crystal, symmetry, theory, result, experiment
SrCu(SeO3)2, C2/c, DFT (r2SCAN), average volume per atom 15 Å^3/atom, volume 15.26 Å³/atom (diffraction)
LaRuRh2B, P4/mmm, DFT (r2SCAN), wavelength of the reflectance dip 630 nm; reflectance at the dip 46 %, -